Simulation summary

crystal; symmetry; method; remark; result; experimental value
monoclinic TbSm2Cs3Te6; C2/m; r2SCAN+rVV10; 4f levels left out; "E above hull 1 meV atom⁻¹; crystal density 5.66 g cm⁻³; formation enthalpy with spin-orbit coupling -1.664 eV/atom"; -
monoclinic C2H9BKN; P21/c; r2SCAN+rVV10; -; "E above hull 138 meV atom⁻¹; cohesion energy 3.75 eV/atom; crystal density 1.21 g cm⁻³"; -
monoclinic CaB2F8; C2/m; DFT (r2SCAN); -; "E above hull 37 meV atom⁻¹; cohesion energy 5.38 eV/atom; crystal density 2.51 g cm⁻³"; -
monoclinic Ge5F12; P21/c; r2SCAN+rVV10; -; "E above hull 6 meV atom⁻¹; cohesion energy 4.17 eV/atom; crystal density 4.07 g cm⁻³"; -
triclinic C22H16N2O; P1; r2SCAN+rVV10; -; "E above hull 227 meV atom⁻¹; cohesion energy 5.34 eV/atom; crystal density 1.41 g cm⁻³"; -
finnemanite (Pb5As3O9Cl); -; DFT (r2SCAN); -; "E above hull 0.0 meV atom⁻¹; cohesion energy 4.12 eV/atom; crystal density 7.24 g cm⁻³; formation enthalpy with spin-orbit coupling -1.280 eV/atom"; density 7.265 g/cm³ (finnemanite, single crystal)
monoclinic CuBiKCl6; C2; r2SCAN+rVV10; -; "E above hull 50 meV atom⁻¹; cohesion energy 3.03 eV/atom; crystal density 3.37 g cm⁻³; formation enthalpy with spin-orbit coupling -1.259 eV/atom"; -
orthorhombic MnYKSe3; Cmcm; r2SCAN+rVV10; -; "E above hull 24 meV atom⁻¹; cohesion energy 4.46 eV/atom; crystal density 4.26 g cm⁻³"; -
hexagonal LiGeN; P63mc; r2SCAN+rVV10; -; "E above hull 99 meV atom⁻¹; cohesion energy 3.90 eV/atom; crystal density 4.35 g cm⁻³"; -
trigonal TlKTeCl6; P-31c; r2SCAN+rVV10; -; "E above hull 60 meV atom⁻¹; cohesion energy 2.73 eV/atom; crystal density 3.30 g cm⁻³; formation enthalpy with spin-orbit coupling -1.191 eV/atom"; -
tetragonal VF3; I41/a; r2SCAN+U; -; "E above hull 15 meV atom⁻¹; crystal density 2.57 g cm⁻³"; VF3 (R-3c): density 3.36 g/cm³ (293 K, pyknometry)
CsKI2; R-3m; r2SCAN+rVV10; -; "E above hull 28 meV atom⁻¹; cohesion energy 2.87 eV/atom; crystal density 3.58 g cm⁻³; formation enthalpy with spin-orbit coupling -1.707 eV/atom"; -
triclinic Ga2Cs4S5; P-1; r2SCAN+rVV10; -; "E above hull 0.0 meV atom⁻¹; cohesion energy 3.57 eV/atom; crystal density 3.91 g cm⁻³"; -
monoclinic SbTeI; C2/m; r2SCAN+rVV10; -; "E above hull 0.0 meV atom⁻¹; cohesion energy 2.51 eV/atom; crystal density 5.83 g cm⁻³; formation enthalpy with spin-orbit coupling -0.249 eV/atom"; "formation enthalpy -55.9 kJ/mol (at 298 K, by electromotive force measurements); SbTeI (orthorhombic): density 5.96 g/cm³ (X-ray density)"
La2NICl2; C2/m; r2SCAN+rVV10; -; "E above hull 55 meV atom⁻¹; cohesion energy 5.22 eV/atom; crystal density 4.87 g cm⁻³; formation enthalpy with spin-orbit coupling -2.328 eV/atom"; -
hexagonal Li10N3I; P-6m2; DFT (r2SCAN); -; "E above hull 0.0 meV atom⁻¹; cohesion energy 2.84 eV/atom; crystal density 2.12 g cm⁻³; formation enthalpy with spin-orbit coupling -0.596 eV/atom"; -
KNaO; P4/nmm; DFT (r2SCAN); -; "E above hull 2 meV atom⁻¹; cohesion energy 2.85 eV/atom; crystal density 2.67 g cm⁻³"; -
tetragonal ordered MgTe0.5Se0.5; I-42d; r2SCAN+rVV10; -; "E above hull 22 meV atom⁻¹; cohesion energy 3.44 eV/atom; crystal density 3.59 g cm⁻³; formation enthalpy with spin-orbit coupling -1.223 eV/atom"; -
rhombohedral MgCa6Sr12; R-3; DFT (r2SCAN); -; "E above hull 50 meV atom⁻¹; cohesion energy 1.85 eV/atom; crystal density 2.24 g cm⁻³"; -
monoclinic Ca2GeS4; P21; DFT (r2SCAN); -; "E above hull 58 meV atom⁻¹; cohesion energy 4.39 eV/atom; crystal density 2.89 g cm⁻³"; Ca2GeS4 (orthorhombic, Pnma): density 2.66 g/cm³ (calculated from X-ray cell)
tetragonal AlRb2HF4; P4/mmm; DFT (r2SCAN); -; "E above hull 21 meV atom⁻¹; cohesion energy 4.23 eV/atom; crystal density 3.22 g cm⁻³"; -
K2ScPuS4; P2/m; r2SCAN+rVV10; -; "E above hull 20 meV atom⁻¹; cohesion energy 4.75 eV/atom; crystal density 4.15 g cm⁻³; formation enthalpy with spin-orbit coupling -1.987 eV/atom"; -
trigonal IrPtCaO6; P-31c; DFT (r2SCAN); -; "E above hull 11 meV atom⁻¹; cohesion energy 4.86 eV/atom; crystal density 7.48 g cm⁻³; formation enthalpy with spin-orbit coupling -1.337 eV/atom"; -
orthorhombic TaMg2N3; Cmc21; DFT (r2SCAN); -; "E above hull 53 meV atom⁻¹; cohesion energy 5.56 eV/atom; crystal density 5.70 g cm⁻³; formation enthalpy with spin-orbit coupling -1.268 eV/atom"; -